We ran DFT-r2SCAN on AcAsO₄ (#14) and found that its number of electrons in occupied 4p states per As atom is 1.2, its band center ε_4p − E_VBM of occupied As states is -4.11 eV, its number of electrons in occupied 2p states per O atom is 4.9 and its band center ε_2p − E_VBM of occupied O states is -1.83 eV.
We ran DFT-r2SCAN on the tantalum iridium silicide Ta₂IrSi₂ (#12) and found that its ρλ product along the least favorable axis is 33.2 ×10⁻¹⁶ Ω m².
We ran r²SCAN+rVV10 on Ag₂HgGeTe₂S₂ (#42) and found that its Fermi-level density of states is 0.010 per eV per atom.
We ran r²SCAN+U on the lithium manganese bromide Li₅MnBr₈ (#65) and found that its energy above the hull (EAH) is 25 meV atom⁻¹ and its D_calc is 3.69 g/cm3.
We ran r²SCAN+rVV10 on the silver gold fluoride AgAuF₂ (#12) and found that its calculated E_gap is 0.3 eV.
When the potassium cadmium manganese chloride KCdMnCl₅ (#15) is calculated with r²SCAN+U+rVV10, the spacing between the uppermost valence band and the next one of like spin is 0.03 eV.
We ran HSE06+SOC on electrons in Sb2S3 (R-3m) and found that its peak relaxation-time-normalized power factor at 300 K is 3.7 ×10¹⁰ W/(m K² s), its peak relaxation-time-normalized power factor at 600 K is 9.3 ×10¹⁰ W/(m K² s) and its peak relaxation-time-normalized power factor at 900 K is 19 ×10¹⁰ W/(m K² s).
We ran optB86b-vdW on the Zr-Ir-Pb compound ZrIrPb (#189) and found that its density of states within about 0.2 eV of the Fermi energy is 0.216 states/eV per atom.
We ran r²SCAN+rVV10 on C₁₅H₁₀ClFO₃S (#2) and found that its number of electrons in occupied 2p states per C atom is 2.7, its band center ε_2p − E_VBM of occupied C states is -4.88 eV, its number of electrons in occupied 1s states per H atom is 0.7, its band center ε_1s − E_VBM of occupied H states is -5.69 eV, its number of electrons in occupied 2p states per O atom is 4.6 and its band center ε_2p − E_VBM of occupied O states is -4.07 eV.
We ran DFT-r2SCAN on the Ba-Pd-Sn compound Ba₈PdSn₂ (#12) and found that its average Bader volume per Ba atom is 39.1 Å^3, its average Bader volume per Pd atom is 52.8 Å^3 and its average Bader volume per Sn atom is 61.0 Å^3.
When the Zr-Ni-Pd compound Zr₃Ni₅Pd₄ (#164) is calculated with DFT-r2SCAN, the D_calc is 9.58 g/cm3, the signed distance to the hull of all other phases (positive above) is 37 meV atom⁻¹, the crystal binding energy relative to isolated atoms is 5.31 eV per atom and the DOS at the Fermi level is 0.31 per eV per atom.
When hole transport in rock salt RbI (#225) is calculated with r²SCAN+SOC, the thermopower at 900 K for a doping level of 1e+18 cm⁻³ is 785 uV/K, the thermopower at 900 K for a doping level of 1e+19 cm⁻³ is 587 uV/K, the thermopower at 900 K for a doping level of 1e+20 cm⁻³ is 389 uV/K and the thermopower at 900 K for a doping level of 1e+21 cm⁻³ is 200 uV/K.
When migration of the Cu interstitial in strontium titanium oxide SrTiO₃ (tetragonal, q = +2, unpaired electrons: 1) is calculated with DFT-HSE06 (remark: this method missed its lab check), the barrier to long-range migration in 3D is 1.94 eV.
When the lanthanum nickel antimonide La₂Ni₈Sb (#38) is calculated with DFT-r2SCAN, the ρλ product along the least favorable axis is 59.9 ×10⁻¹⁶ Ω m².
We ran DFT-r2SCAN on the W-Mn-Pd compound WMnPd₆ (#123) and found that its interband ε_2 averaged over 800–2500 nm is 47.
When Ti₁₀Sb₆P (#162) is calculated with DFT-r2SCAN, the ρλ product along the least favorable axis is 31.9 ×10⁻¹⁶ Ω m².
When the sodium calcium plutonium chloride Na₂CaPuCl₈ (#10) is calculated with r²SCAN+U, the formation enthalpy is -2.2 eV per atom.
We ran r²SCAN+U on MgTi(BO₃)₂ (#148) and found that its V/N is 9 A^3/atom.
We ran DFT (LDA) on W₂MoS₂Se₂Te₂ (#156) (+3% biaxial strain in the (0001) plane) and found that its V/N is 22 A^3/atom.
When BaSrCa2Sb2O (I4mm) (at 300 K) is calculated with r²SCAN+rVV10, the frequency ω at which the normalized cumulative κ_L of 100 nm grains reaches 50% is 63 cm⁻¹ and the frequency ω at which the normalized cumulative κ_L of 100 nm grains reaches 90% is 186 cm⁻¹.
Experimentally, MnTiO3 (pyrophanite, R-3) has a density of 4.54 g/cm³ (specific gravity of mineral). We ran r²SCAN+U on MnTiO3 (Pnma) and found that its D_calc is 4.84 g/cm3 and its signed distance to the hull of all other phases (positive above) is 51 meV atom⁻¹.
We ran r²SCAN+rVV10 on Nb₄MoSe₉S (#160) and found that its 11 component of the elastic stiffness tensor in Voigt notation is 158 GPa, its 12 component of the elastic stiffness tensor in Voigt notation is 54.2 GPa, its 13 component of the elastic stiffness tensor in Voigt notation is 11.0 GPa, its 33 component of the elastic stiffness tensor in Voigt notation is 46.1 GPa, its 44 component of the elastic stiffness tensor in Voigt notation is 12.3 GPa and its 14 component of the elastic stiffness tensor in Voigt notation is -3.1 GPa.
We ran r²SCAN+rVV10 on a random solid solution of HgSTe (Te content 50%) (#154) and found that its alloy formation energy relative to the end members is 27.2 meV atom⁻¹, its regular solution parameter Ω is 0.217 eV per shared site, its D_calc is 8.40 g/cm3 and its relative volume deviation from Vegard's law is 2.0 %.
We ran DFT-r2SCAN on the tantalum tungsten boride Ta₂W₂B (#63) and found that its D_calc is 17.05 g/cm3, its signed distance to the hull of all other phases (positive above) is 19 meV atom⁻¹, its crystal binding energy relative to isolated atoms is 8.02 eV per atom and its DOS at the Fermi level is 0.33 per eV per atom.
We ran DFT-r2SCAN on the (101̄1) face of π-phase Mg₃FeAl₉Si₅ (outermost layer Si, subsurface Al and, on the other side, outermost layer Al, subsurface Al and MgSi) and found that its surface energy γ̄ (mean of top and bottom surfaces) is 1.05 J/m² and its average tensile surface stress (τ_11 + τ_22)/2 is 0.8 N/m.
We ran DFT-r2SCAN on the Y-Ir-Ag compound Y₄IrAg (#216) and found that its elastic shear modulus is 24.7 GPa, its Young modulus is 65.8 GPa, its Poisson's ratio is 0.33, its D_calc is 7.05 g/cm3, its bulk modulus −V(∂P/∂V) is 64.4 GPa and its Ranganathan–Ostoja-Starzewski anisotropy index is 0.05.
We ran DFT-r2SCAN on Tl₆PoO₆ (#148) and found that its V/N is 20 A^3/atom.
We ran DFT-r2SCAN on Gd3NSe3 (Pnma) and found that its 11 component of the elastic stiffness tensor in Voigt notation is 99.3 GPa, its 12 component of the elastic stiffness tensor in Voigt notation is 38.5 GPa, its 13 component of the elastic stiffness tensor in Voigt notation is 39.1 GPa, its 22 component of the elastic stiffness tensor in Voigt notation is 129 GPa, its 23 component of the elastic stiffness tensor in Voigt notation is 41.4 GPa and its 33 component of the elastic stiffness tensor in Voigt notation is 92.0 GPa.
When the yttrium bismuth titanium oxide YBi₃Ti₃O₁₂ (#7) is calculated with DFT-HSE06, the calculated min. direct gap is 4.01 eV, the calculated band gap in the presence of spin-orbit coupling is 3.58 eV and the calculated spin-orbit-corrected direct band-gap energy is 3.74 eV.
When the barium cerium zinc sulfide Ba₂CeZnS₅ (#36) is calculated with r²SCAN+rVV10, the density-of-states mass of conduction electrons is 31 m_0, the N_C (300 K) is 4.2e+21 per cm³, the energy difference between the first and second conduction bands is 0.00 eV, the hole effective mass is 1.4 m_0, the m*_DOS,h is 1.8 m_0 and the valence-band effective DOS at 300 K is 6.1e+19 per cm³.
When Ba₂OClF (#156) is calculated with r²SCAN+rVV10, the energy above the hull (EAH) is 20 meV atom⁻¹, the crystal binding energy relative to isolated atoms is 5.24 eV per atom and the D_calc is 4.65 g/cm3.
In experiments on CuSe2 (Pnnm), the volume is 20.40 Å³/atom (diffraction). When the copper selenide CuSe₂ (#12) is calculated with DFT-r2SCAN, the V/N is 21 A^3/atom.